First-principles data

| Crystal | Symmetry | System | Functional | Remark | Atomic volume [A^3/atom] | experiment |
|---|---|---|---|---|---|---|
| VMnCoGa | P-43m | - | DFT-r2SCAN | - | 12.3 | - |
| Mg36Hf4BiN3 | P-3m1 | - | DFT-r2SCAN | - | 21.3 | - |
| Y6Fe | Pnma | - | DFT-r2SCAN | - | 30.6 | - |
| double perovskite Sr2YTaO6 | - | pressure: 4 GPa | DFT-r2SCAN | - | 13.8 | Sr2YTaO6 (P21/c) at ambient pressure: volume = 14.04 Å³/atom (293 K, diffraction) |
| Ti4Ga3Hg | I4/mmm | - | DFT-r2SCAN | - | 16.2 | - |
| Rb2LiAuH4 | Fddd | - | DFT-r2SCAN | - | 19.4 | - |
| Nb2MoRu4Cu | P4/mmm | - | MACE-MPA-0 (machine-learned potential) | doubtful: it relaxed to a cell whose proportions differ from the given one's by over 8% | 15.0 | - |
| B2Al2NP3 | P3m1 | - | PET-OMat-S (machine-learned potential) | - | 13.6 | - |
| BaPdGa | P4/nmm | - | vdW-DF-C09 | - | 26.6 | - |
| TiNiZn5 | P4/mmm | (001) in-plane biaxial strain of +2.4% | SevenNet-l3i5 (machine-learned potential) | - | 15.5 | - |
| CaCuNiP2 | I-4m2 | - | optB88-vdW | - | 15.0 | - |
| LaAlPAs | P-4m2 | - | DFT-r2SCAN | - | 29.0 | - |
| CaRu2O6 | P-31m | - | DFT-r2SCAN | - | 12.7 | - |
| Hf2Ta4SiGe3 | Amm2 | - | PET-MAD-S 1.6 (machine-learned potential) | - | 16.9 | - |
| GaBi | Pm-3m | - | SCAN | - | 24.8 | - |
| Y4PdPS2 | P2/m | - | DFT-r2SCAN | - | 22.4 | - |